orthorhombic ZnSi2P3 (space group Imm2)
functional: r²SCAN
volume: 18.7 Å³/atom

rhombohedral GaInSc3N5 (space group R3m)
functional: r²SCAN
volume: 11.2 Å³/atom

cubic Al12NiSc4 (space group Im-3m)
functional: r²SCAN
volume: 16.8 Å³/atom

orthorhombic BeHgMgS3 (space group Imm2)
functional: PET-OMAD-S (machine-learned potential)
volume: 20.2 Å³/atom

orthorhombic ZnRh2Ca2 (space group Immm)
functional: r²SCAN
volume: 20.0 Å³/atom

gamma-GaSe (space group R3m), +0.5% uniaxial strain along [11-20]
functional: SevenNet-l3i5+D3(BJ) (machine-learned potential)
volume: 24.6 Å³/atom
experiment: unstrained GaSe (P63/mmc): volume = 24.13 Å³/atom (diffraction)

monoclinic Pt4Ca7Sr3 (space group C2/m)
functional: r²SCAN
volume: 30.1 Å³/atom

triclinic C22H24Cd2N10O12S2 (space group P-1)
functional: r2SCAN+rVV10
volume: 10.5 Å³/atom

wurtzite GaAs, +1.5% biaxial strain in the (11-20) plane
functional: LDA
volume: 22.5 Å³/atom
experiment: unstrained GaAs (F-43m): volume = 22.59 Å³/atom (diffraction)

orthorhombic TiBaTl2S4 (space group Pmn21)
functional: r2SCAN+rVV10
volume: 30.6 Å³/atom

La4Ag3Zn2 (space group P-3m1)
functional: r²SCAN
volume: 25.6 Å³/atom

orthorhombic Sn2Ag4La3Ge2 (space group Immm)
functional: r²SCAN
volume: 23.7 Å³/atom